Calculated properties

r2SCAN meta-GGA gives Hf3ZrRh2 (P4/mmm) a distance between the nearest hafnium and rhodium atoms of 2.79 Å and a distance between the nearest hafnium and zirconium atoms of 3.11 Å.

r2SCAN meta-GGA gives YAlGe (Cmcm) an imaginary part of the interband dielectric function at 3 eV of 18 and an imaginary part of the interband dielectric function at 5 eV of 9.6.

Experimentally, unstrained MnAlGe (P4/nmm) has a volume of 15.15 Å³/atom (diffraction). r2SCAN meta-GGA predicts that Cu2Sb-type MnAlGe (P4/nmm) (+2% uniaxial strain along [001]) has a mean atomic volume of 15.0 Å³/atom.

r2SCAN with HSE06 band edges predicts that magnesium at the sodium position in KNa2O(OH) (I4mm) (in the growth that favours it most) has an energy of defect formation with the Fermi level at the gap centre of 0.21 eV.

HSE06 hybrid DFT gives silver tetrachloropalladate (Ag2PdCl4) (Cmce) a computed direct band gap of 2.43 eV and a computed band-gap energy (incl. SOC) of 2.31 eV.

DFT (PBEsol) predicts that MgCdZn2S4 (P-42m) (+2% biaxial strain in the (001) plane) has an E_strained − E_unstrained of 3.474 meV per atom and an avg. in-plane stress (+ = tension) of 1.280 GPa.

r2SCAN meta-GGA predicts that Ge2P2S6 (P21/c) has an isochoric specific heat capacity (298 K) of 0.538 J/(g K).

r2SCAN+D3(BJ) gives Zr3SSe5 (P3m1) a ρ of 5.160 g cm⁻³, an average distance from each atom to its closest neighbor of 2.661 Å, an a-axis length of 3.766 Å, a lattice parameter c of 18.35 Å and an average distance from the Zr site to its 6 nearest neighbors of 2.668 Å.

HSE06 + SOC gives holes in Ca3SnH2 (Cmcm) a peak relaxation-time-normalized power factor at 300 K of 8.2 ×10¹⁰ W/(m K² s), a peak relaxation-time-normalized power factor at 600 K of 22 ×10¹⁰ W/(m K² s) and a peak relaxation-time-normalized power factor at 900 K of 34 ×10¹⁰ W/(m K² s).

r2SCAN meta-GGA gives Ca4As2S (I-42d) a frequency of the most intense IR-active phonon of 210 cm-1, a highest infrared intensity among the vibrational modes of 557 km/mol, an infrared intensity sum of 2935 km/mol and a highest polar longitudinal optical phonon frequency of 279 cm-1.

r2SCAN meta-GGA gives monticellite (CaMgSiO4) (Pnma) a linear strain along a (%) per 1% increase in volume of 0.45, a percentage b-axis strain at 1% volumetric strain of 0.29 and a percent change in lattice parameter c per 1% change in volume of 0.26.

r2SCAN meta-GGA gives ErFe2Ge2 (I4/mmm) a total magnetic moment μ_tot excluding 4f electrons of 5.27 μB per formula unit, a magnetization μ₀M without 4f moments of 0.75 T and a Fermi-level spin polarization in percent (4f moments excluded) of -3.